First-principles data

KBS4O14 [Cc] by r2SCAN meta-GGA => energy above hull (E_hull) 0.0 meV/atom, crystal binding energy relative to isolated atoms 4.47 eV atom⁻¹, ρ_calc 2.29 g/cc
Ca2YbRuO6 [P21/c], at 600 K by r2SCAN meta-GGA => median heat-carrier MFP 17 nm, median speed of heat-carrying phonons 3.2 km s⁻¹, median heat-carrier lifetime 3.7 ps
HfZr2RhAu2Al3 [Amm2] by r2SCAN meta-GGA => lightness (L*) 75, color coordinate a* 4, yellowness (b*) -2, C*_ab 4
La2CuAu [Pmc21] by r2SCAN meta-GGA => plasma frequency ω_p 2.36 eV, RMS Fermi velocity 3.34 ×10⁵ m/s, product of resistivity and mean free path 32.9 ×10⁻¹⁶ Ω m², plasma frequency along the direction where it is lowest 2.08 eV, largest principal value of ω_p 2.54 eV, best-axis ρλ 31.4 ×10⁻¹⁶ Ω m²
Bi3In4S10 [P-1], substitutional Se impurity at the S site (Se_{S}), site 2i at 0.37 0.52 0.9 by r2SCAN with HSE06 band edges => zero-phonon line for hole capture in charge state +1 0.91 eV, lattice relaxation energy for hole capture by the +1 charge state 0.42 eV, mean phonon energy ħω for hole capture at q = +1 14 meV, lower bound on the HR factor for hole capture at charge +1 30.6, ΔE_b (classical, nonradiative hole capture, q = +1) 0.14 eV, E_em (radiative h⁺ capture, initial charge +1) 0.49 eV
Mn3Cr2Ti(PO4)6 [P1] by r2SCAN+U => single-crystal elastic constant C11 198 GPa, single-crystal elastic constant C12 106 GPa, single-crystal elastic constant C13 93.7 GPa, single-crystal elastic constant C22 210 GPa, single-crystal elastic constant C23 122 GPa, single-crystal elastic constant C33 224 GPa
MgIn [Pmma] by r2SCAN meta-GGA => lightness (L*) 92, color coordinate a* -1, yellowness (b*) -4, C*_ab 4
Rb2SrNpS4 [P2/m] by r2SCAN+rVV10 => formation enthalpy -1.9 eV atom⁻¹
SrB2S4 [P21/c], B vacancy, site 4e at 0.47 0.58 0.57 by r2SCAN with HSE06 band edges (remark: further charges may be stable) => zero-phonon transition energy for electron capture by the q = -2 defect 1.46 eV, d_FC (electron capture, initial charge state -2) 0.77 eV, mean phonon energy E_ph for capture of an electron by the -2 charge state 37 meV, lower bound on the electron–phonon coupling strength (Huang–Rhys S) for electron capture at defect charge -2 20.9, classical ΔE_b for nonradiative electron capture at charge -2 0.15 eV, emission peak energy for radiative electron capture in charge state -2 0.68 eV
ordered Sn0.125Ge0.75Si0.125 [I-4], +3% biaxial strain in the (001) plane by DFT-LDA => theoretical bandgap energy 0.0 eV
CrMnFe2N [P4/mmm] by r2SCAN with spin–orbit coupling => spin magnetization 1.09 T
ordered Rb1.5K0.5Se [P-4m2] by SCAN => hole eff. mass (directional harmonic avg.) 2.626 m0
AlSiP [R3m] by r2SCAN meta-GGA (remark: signs depend on the cell's orientation) => electronic term of the EO tensor element r33 2.07 pm/V, electronic term of the EO tensor element r13 -0.25 pm/V, electronic term of the EO tensor element r51 -0.24 pm/V, electronic term of the EO tensor element r22 0.05 pm/V
Pb2SeTe [Pmm2] by PBEsol0 => theoretical bandgap energy 1.5 eV [experimental value: PbSe0.5Te0.5 (alloy, Fm-3m): band gap 0.3 eV (300 K, optical gap)]
PdGe2Si21O48 [C2] by HSE06 hybrid DFT => theoretical bandgap energy 2.1 eV
CaB4S7 [Pmn21], antisite S on the B sublattice (S_{B}), site 4b at 0.12 0.67 0.37 by r2SCAN with HSE06 band edges (remark: further charges may be stable) => spectral width of the emission at room temperature (e⁻ capture, initial q = 0) 0.49 eV
MgNiP [P-62m] by r2SCAN meta-GGA => formation enthalpy -0.6 eV atom⁻¹
La2Y2O4TeSe [Amm2] by r2SCAN+D3(BJ) => low-frequency dielectric constant 24
CeCoGe [P4/nmm] by r2SCAN meta-GGA => single-crystal elastic constant C11 134 GPa, single-crystal elastic constant C12 26.5 GPa, single-crystal elastic constant C13 50.2 GPa, single-crystal elastic constant C33 113 GPa, single-crystal elastic constant C44 14.1 GPa, single-crystal elastic constant C66 71.5 GPa
4H-SiC [P63mc], As on Si's site, site 2a at 0 0 0 by HSE06 hybrid DFT (remark: further charges may be stable) => (+/0) donor level below the conduction band 0.05 eV [experimental value: SiC (4H, P63mc): defect level below the conduction band 67 meV (for As, donor, hexagonal site, Hall effect)]
MoCu6Al [P4/mmm] by r2SCAN+rVV10 => volume 12 Å³/atom
Sr2CuGaO3S [P4/nmm] by r2SCAN with spin–orbit coupling (remark: The undoped crystal's own electrons and holes change the coefficient by 10 μV/K or more up to 10¹⁸ per cm³ at 900 K, and the second set's often at heavier doping and lower temperature too. Those values hang on the gap, and on giving electrons and holes the same relaxation time. r2SCAN usually makes a gap too narrow. HSE06 gives these bands a gap of 2.05 eV) => Seebeck coefficient at zero doping and T = 600 K -649 μV K⁻¹, Seebeck coefficient at zero doping and T = 900 K -449 μV K⁻¹
AuZn (110)/NbGa3 (112) interface by r2SCAN+rVV10 => ideal work of separation (W_sep) 2.36 J/m², closest atomic contact across the interface 2.58 Å, Φ(film) − Φ(substrate) 0.64 eV
TlHo5Te4 [I4/m] by r2SCAN meta-GGA => shear modulus G 36 GPa, Young's modulus E 90 GPa